Within DFT (r2SCAN), NbMnCoGa (space group I-4m2, No. 119) is found to have a V/N of 14 Å³/atom.

Within DFT (LDA), La3LuO6 (space group P3m1) (at 5 GPa) is found to have a V/N of 14 Å³/atom.

Within DFT (r2SCAN), CsKPdH2 (space group I4mm, No. 107) is found to have a V/N of 25 Å³/atom.

Within r2SCAN+rVV10, Y6SnSe5 (space group C2/m) is found to have a V/N of 25 Å³/atom.

NaCaPuF6 (space group P3) was studied in r2SCAN+U, where its V/N equals 13 Å³/atom.

Within DFT (r2SCAN), GdAgO2 (space group P6_3/mmc, No. 194) is found to have a V/N of 17 Å³/atom.

Within DFT (r2SCAN), Li8InO6 (space group R-3, No. 148) is found to have a V/N of 9 Å³/atom.

HgSnS2 (space group R-3m, No. 166) was studied in PET-OMat-S (machine-learned potential), where its V/N equals 23 Å³/atom.

Within r2SCAN+rVV10, C26H24N2O4 (space group P-1, No. 2) is found to have a V/N of 9 Å³/atom.

PdCuAsO (space group P4/nmm) (+0.75% biaxial strain in the (001) plane) was studied in DFT (PBEsol), where its V/N equals 16 Å³/atom.

Within hybrid DFT (HSE06), CaAg2GeS4 (space group I222, No. 23) is found to have a V/N of 22 Å³/atom.

Hf4SiP (space group I422, No. 97) was studied in WC, where its V/N equals 18 Å³/atom.

Within SCAN, LiCaAs (space group P-6m2, No. 187) is found to have a V/N of 21 Å³/atom.

Within OFR2, Pt3Sn (space group Fm-3m, No. 225) is found to have a V/N of 16 Å³/atom. When Pt3Sn (Pm-3m) is measured, the volume is 16.00 Å³/atom (diffraction).

Within rSCAN, PbGe5 (space group Imm2, No. 44) is found to have a V/N of 26 Å³/atom.

Y2GaSnGe (space group Pmmn, No. 59) was studied in DFT (r2SCAN), where its V/N equals 23 Å³/atom.

Within DFT (r2SCAN), a chemically disordered alloy of Cu2Zn0.917Mg0.083SiSe4 (space group Pmn2_1, No. 31) is found to have a V/N of 21 Å³/atom.

W2MoSnC4 (space group P3m1) was studied in DFT (r2SCAN), where its V/N equals 13 Å³/atom.

Within DFT (r2SCAN), Ga2AlN2P (space group P3m1, No. 156) is found to have a V/N of 14 Å³/atom.

Ti5In3 (space group Cmmm) was studied in PET-OMat-S (machine-learned potential), where its V/N equals 19 Å³/atom.

AuNaS (space group Cmcm, No. 63) was studied in PBE0, where its V/N equals 24 Å³/atom.

YCo3Ge2 (space group P6/mmm, No. 191) was studied in DFT (r2SCAN), where its V/N equals 14 Å³/atom.

Within PET-OMat-S (machine-learned potential), RhCoNi2Al4 (space group Amm2, No. 38) is found to have a V/N of 12 Å³/atom.

LaMg2PtIn (space group I4mm, No. 107) was studied in DFT (r2SCAN), where its V/N equals 24 Å³/atom.

BeO (space group Pm-3n) was studied in PET-OMAD-S (machine-learned potential), where its V/N equals 8 Å³/atom. As measured, BeO (P63mc) has a volume of 6.90 Å³/atom (diffraction).

Ti3IrGa2 (space group C2/c) was studied in DFT (r2SCAN), where its V/N equals 15 Å³/atom.

Within DFT (r2SCAN), ZrMoGa3 (space group C2/m) is found to have a V/N of 16 Å³/atom.

LaRu2SiP (space group I4mm, No. 107) was studied in DFT (r2SCAN), where its V/N equals 17 Å³/atom.

Within DFT (r2SCAN), Cr2Fe3Al3 (space group Immm, No. 71) is found to have a V/N of 12 Å³/atom.

Within DFT (PBEsol), SnPb3SSe3 (space group Pmm2, No. 25) is found to have a V/N of 27 Å³/atom.

Sn (space group I4_1/amd, No. 141) was studied in DFT (r2SCAN), where its V/N equals 28 Å³/atom. When Sn (I4/mmm) is measured, the volume is 29.51 Å³/atom (diffraction).

Rb2SrOsO6 (space group Fm-3m) was studied in DFT (r2SCAN), where its V/N equals 16 Å³/atom.